DFT results

We ran GW (G0W0 from PBE) on berndtite (SnS$_2$) (space group P$\bar{3}$m1) (+1.6% (0001) biaxial strain) and found that its theoretical lowest direct band-gap energy E$_{dir}$ is 2.013 eV. Experiment gives unstrained SnS2 (P-3m1) a smallest direct gap of 2.88 eV (optical measurement).
We ran DFT-PBEsol on MoPdSi$_2$ (space group P4/mmm) and found that its frequency of the lowest Γ-point optical mode (negative values denote imaginary frequencies) is 50.29 cm-1.
When Sr$_3$AlN$_3$ (space group P6$_3$/m) is calculated with HSE06@PBE, the theoretical band gap is 1.41 eV.
When Cs2KYCl6 (space group Fm-3m) is calculated with DFT (r2SCAN), the volumetric mass density is 2.88 g/cm^3, the decomposition energy ΔE$_d$ (compound minus competing phases) is 1 meV per atom and the crystal binding energy relative to isolated atoms is 3.90 eV per atom.
We ran DFT-PBEsol on a sheet of TiZrSnS6 and found that its theoretical band gap is 0.72 eV.
When Zr10Fe10Si10H9 (space group P-4) (double counting: fixed, kelvin: 600) is calculated with PBEsol+DMFT at 600 K with a fixed double counting, paramagnetic, the paramagnetic DMFT band gap is 0.0 eV, the DMFT quasiparticle mass enhancement m*/m$_b$ is 1.4, the γ per formula unit (DMFT) is 91.6 mJ/(mol K²), the largest long-time local moment (z component, paramagnetic DMFT) is 0.5 μ_B and the maximum root-mean-square z component of the instantaneous local moment in DMFT is 1.74 μ_B.
When ScAuO$_2$ (space group P6$_3$/mmc) (in the ScAgO$_2$ lattice) is calculated with hybrid DFT (HSE06), the theoretical band gap is 2.94 eV.
When rutile SnO2 (space group P42/mnm) (+1% uniaxial strain along [001], other dimensions held) is calculated with DFT-PBEsol, the frequency of the lowest Γ-point optical mode (negative values denote imaginary frequencies) is 110.9 cm-1.
When Li$_5$Co$_2$H$_{13}$ (space group R$\bar{3}$) is calculated with DFT-PBE, the volumetric mass density is 1.91 g/cm^3, the decomposition energy ΔE$_d$ (compound minus competing phases) is 71 meV per atom and the crystal binding energy relative to isolated atoms is 2.58 eV per atom.
We ran DFT (r2SCAN) on Tl3Al2F9 (space group R3m) and found that its ΔH$_f$ is -3.04 eV per atom.
When an ultrathin sheet of BiSb$_3$Se$_3$Te$_3$ (space group Cm) (1L) is calculated with PET-MAD-S 1.6+D3(BJ) (machine-learned potential), the energy of cleavage is 0.34 J m⁻².
We ran r²SCAN+rVV10 on chalcopyrite CdSiAs2 (space group I-42d) and found that its mean effective mass m* of the heavier charge carrier is 0.29 m_e.
When CuInGeO$_4$ (space group R3m) is calculated with DFT (r2SCAN), the volumetric mass density is 5.83 g/cm^3, the decomposition energy ΔE$_d$ (compound minus competing phases) is 286 meV per atom, the crystal binding energy relative to isolated atoms is 4.35 eV per atom and the N(E$_F$) is 0.15 per eV per atom.
We ran DFT (r2SCAN) on Y$_3$Cu$_2$Al$_7$ (space group R$\bar{3}$m) and found that its cell volume per atom is 18.3 Å^3/atom.
We ran r²SCAN+rVV10 on PdPoF$_4$ (space group C2) and found that its ΔH$_f$ is -1.68 eV per atom.
When ThAu2 (space group P6/mmm) is calculated with DFT (r2SCAN), the 300 K resistivity of 8-nm-wide square nanowires calculated with the r²SCAN functional is 32.0 μΩ·cm.
When zinc-blende AlP (+3% (001) biaxial strain) is calculated with TPSS, the theoretical lowest direct band-gap energy E$_{dir}$ is 3.063 eV. As measured, unstrained AlP (zincblende, F-43m) has a smallest direct gap of 3.63 eV (4 K, optical).
When a PdCrSb$_2$(10$\bar{1}$0) slab (space group P$\bar{3}$m1) (film 10.6 angstroms in thickness) is calculated with DFT-PBEsol, the WF is 4.74 eV.
We ran DFT (r2SCAN) on ThNF (space group R-3m) (gap: G0W0, wavelength: 589, thickness: 500) and found that its theoretical E$_P$ at the smallest direct gap is 0.04 eV.
When rhombohedral double perovskite Ba$_2$BiTaO$_6$ is calculated with DFT (r2SCAN), the cell volume per atom is 15.8 Å^3/atom.
We ran r²SCAN+rVV10 on the (111) facet of cubic Cs2AgInCl6 and found that its E$_{vac}$ − E$_{VBM}$ is 6.08 eV.
We ran DFT-PBE on zinc-blende BeS (under uniaxial strain of +3% in the [111] direction) and found that its cell volume per atom is 14.9 Å^3/atom.
We ran r²SCAN, for the best-conducting or the mean polarisation on ThAl$_2$ (space group P6$_3$/mmc) and found that its energy ħω_pl of the lowest plasma resonance (highest-conductivity or mean polarisation) is 14.59 eV.
When a LiVF$_6$(01$\bar{1}$2) slab (space group R$\bar{3}$) is calculated with r²SCAN+rVV10, the surface ionisation energy I at the semilocal level is 10.61 eV and the surface semilocal EA is 7.00 eV.